First-principles data

| compound | space group | system | theory | volume [Å³/atom] | experiment |
|---|---|---|---|---|---|
| monoclinic Na2 O4 Si1 Zn1 | #7 | - | r2SCANh | 12 | volume 12.51 Å³/atom (diffraction) |
| rhombohedral Ba1 La1 N1 O1 | #160 | biaxially strained by +0.5% in the (10-10) plane | PBEsol+D4 | 19 | - |
| rhombohedral Cl1 Cu1 O2 Sr2 | #166 | - | r²SCAN | 21 | Cl1 Cu1 O2 Sr2 (P3121): volume 21.34 Å³/atom (diffraction) |
| monoclinic CH5NO2 | #7 | external pressure of 1 GPa | r2SCAN+D3(BJ) | 8 | - |
| orthorhombic C1 Ce1 P1 Ru2 | #63 | - | r²SCAN | 15 | - |
| rutile GeO2 | - | - | r2SCAN+D4 | 9 | volume 9.26 Å³/atom (diffraction) |
| monoclinic Bi1 Sb1 Sc2 Te6 | #8 | - | HSE06+D3 | 32 | - |
| CaPt6Ga12 | R-3m | - | r²SCAN | 17 | - |
| rhombohedral Bi2 Sn3 Te6 | #166 | - | r2SCAN+rVV10 | 33 | - |
| Chevrel-phase SrMo6S8 | - | - | r²SCAN | 19 | volume 18.84 Å³/atom (diffraction) |
| tetragonal Co1 Mo2 Ni1 Pt3 | #107 | - | r²SCAN | 14 | - |
| ScTi2Ru3 | P4/mmm | - | r²SCAN | 15 | - |
| orthorhombic Al1 Hf2 Zn3 | #25 | - | r²SCAN | 17 | - |
| orthorhombic Br3 K2 Tl1 | #71 | - | r2SCAN+rVV10 | 35 | - |
| trigonal B1 In5 P3 Sb3 | #156 | - | GGA-PBEsol | 27 | - |
| Cs2SrCdCl6 | Fm-3m | - | PET-OMAD-S (machine-learned potential) | 31 | - |